{"formula": "silica", "sg": "Cc", "xc": "DFT (r2SCAN)", "remark": "signs depend on the cell's orientation", "clamped-ion electro-optic coefficient r11 [pm/V]": -0.37, "clamped-ion electro-optic coefficient r21 [pm/V]": 0.22, "clamped-ion electro-optic coefficient r31 [pm/V]": 0.18, "clamped-ion electro-optic coefficient r53 [pm/V]": 0.18, "clamped-ion electro-optic coefficient r62 [pm/V]": 0.22, "clamped-ion electro-optic coefficient r23 [pm/V]": 0.11}
{"formula": "iridium oxide", "case": "(100) slab, around 9 angstroms thick, outermost oxygen swapped out for selenium", "xc": "DFT (PBEsol)", "average nearest-neighbour interatomic distance [Å]": 2.017, "out-of-plane distance between the outermost atoms [Å]": 9.761, "separation between a replacement atom and the closest atom in the rest of the thin film [Å]": 2.295}
{"formula": "MoW3O12", "sg": "Pm", "xc": "DFT (PBEsol)", "volume [Å³ per atom]": 13.9}
{"formula": "AuGe₂", "sg": "Pnnm", "xc": "DFT (r2SCAN)", "Fermi-level density of states g(EF) in the presence of SOC [per eV per atom]": 0.26}
{"formula": "RhZnSb", "sg": "F-43m", "case": "Bi_Sb defect, sublattice concentration 1/8", "xc": "DFT (PBEsol)", "ΔE_sub [eV]": 0.62}
{"formula": "EuHf(BO3)2", "sg": "R-3", "xc": "hybrid DFT (HSE06)", "theoretical minimum vertical gap between the valence and conduction bands [eV]": 3.37, "theoretical E_gap with SO coupling [eV]": 3.07}
{"formula": "Al(111)/TiTc(111) interface", "xc": "r2SCAN+rVV10", "work of separation W_sep [J/m²]": 4.67, "shortest nearest-neighbor distance across the interface [Å]": 2.40, "contact potential across the interface [eV]": -0.0668}
{"formula": "RbLiSeO3·2H2O", "sg": "P1", "xc": "r2SCAN+SOC", "valence-band spin-splitting energy [meV]": 0.00, "conduction-band spin splitting [meV]": 0.00, "conduction-band spin-splitting coefficient α [eV Å]": 0.08}
{"formula": "Ag5BiSe5", "sg": "C2/m", "xc": "DFT (r2SCAN)", "nearest-neighbour Ag–Se distance [Å]": 2.58, "nearest-neighbour Bi–Se distance [Å]": 2.77}
{"formula": "Lu₂Ni₂In", "sg": "Cmmm", "xc": "DFT (r2SCAN)", "L* value": 78, "a*": 3, "color parameter b*": 4, "C*": 5}
{"formula": "TaICl3", "sg": "Immm", "xc": "r2SCAN+rVV10 shifted to the HSE06 gap", "theoretical blueshift of the absorption onset from the bandgap [eV]": 0.02, "photon energy at which the direct absorption coefficient reaches 10 μm⁻¹ [eV]": 2.91, "absorption coefficient at 589 nm from direct transitions [per μm]": 0.00, "ideal PCE at 0.5 μm absorber thickness (direct transitions only) [%]": 14.2}
{"formula": "CsCl-type zirconium cobalt", "xc": "DFT (r2SCAN)", "unscreened free-carrier plasma energy ħω_p [eV]": 5.12, "energy of the lowest-lying plasmon [eV]": 14.19, "solar absorptance αs (opaque) [%]": 49, "luminous transmittance of a 10 nm thick film [%]": 26, "mean ε2 over 800–2500 nm (interband only, no Drude term)": 16}
{"formula": "ordered Hf₀.₅Zr₀.₅O₂", "sg": "P-1", "xc": "DFT (r2SCAN)", "shear modulus [GPa]": 97.5, "Young modulus [GPa]": 251, "transverse contraction ratio": 0.29, "crystal density [g/cm3]": 7.92, "bulk modulus of elasticity [GPa]": 186, "universal anisotropy": 0.65}
{"formula": "ordered CaAuAs₀.₅P₀.₅", "sg": "P3m1", "xc": "DFT (PBEsol)", "remark": "without LO-TO splitting", "highest phonon wavenumber at q = 0 (without LO–TO splitting) [cm⁻¹]": 223}
{"formula": "baddeleyite-structured HfO₂(001)–NiAl(110) interface", "xc": "r2SCAN+rVV10", "remark": "this method failed a lab check: a work of adhesion's change between two substrates", "work of separation W_sep [J/m²]": 1.29, "adhesion work (no more than twice the surface energy of the metal) [J/m²]": 1.29, "contact angle [degrees]": 111}
{"formula": "LaRhPdSn₂", "sg": "P2₁/m", "xc": "DFT (r2SCAN)", "Pd 4d orbital occupancy per atom": 9.3, "mean energy of the filled palladium 4d states measured from the Fermi level [eV]": -3.24, "Sn 5s orbital occupancy per atom": 1.3, "mean energy of the filled tin 5s states measured from the Fermi level [eV]": -7.74, "Sn 5p orbital occupancy per atom": 2.6, "mean energy of the filled tin 5p states measured from the Fermi level [eV]": -2.85}
{"formula": "Ga₅BiP₄", "sg": "Pm", "xc": "r2SCAN+rVV10", "heat of formation [eV per atom]": -0.37}
{"formula": "Cu₃CrO₆", "sg": "R-3", "xc": "hybrid DFT (HSE06)", "theoretical VBM–CBM gap [eV]": 0.79}
{"formula": "calcium metavanadate", "sg": "C2/m", "xc": "optB88-vdW", "heat of formation [eV per atom]": -2.85, "measured": "formation enthalpy -2329 kJ/mol (298 K, Kubaschewski's thermochemical tables)"}
{"formula": "LiMnSc₄S₈", "sg": "Cm", "xc": "DFT (r2SCAN)", "heat of formation [eV per atom]": -1.84}
{"formula": "Sr2PtAuIn4", "sg": "Amm2", "xc": "DFT (r2SCAN)", "Fermi-level density of states g(EF) in the presence of SOC [per eV per atom]": 0.40}
{"formula": "MgIn₂SnAs₄", "sg": "I-42m", "case": "at 300 kelvin", "xc": "r2SCAN+rVV10", "lattice contribution to the thermal conductivity parallel to a [W/m-K]": 13, "lattice thermal conductivity along the b axis [W/m-K]": 13, "c-axis lattice thermal conductivity [W/m-K]": 13}
{"formula": "B2 TiCo", "case": "(110) face", "xc": "DFT (r2SCAN)", "surface energy σ [J/m²]": 2.30}
{"formula": "melt-quenched amorphous 81.9ZrO₂–6.4Al₂O₃–11.7TiO₂ (mol%)", "xc": "r2SCAN with HSE06's shift", "remark": "a learned potential made the glass", "theoretical optical band gap (Tauc) [eV]": 4.651, "real part of the refractive index at 633 nm": 2.157}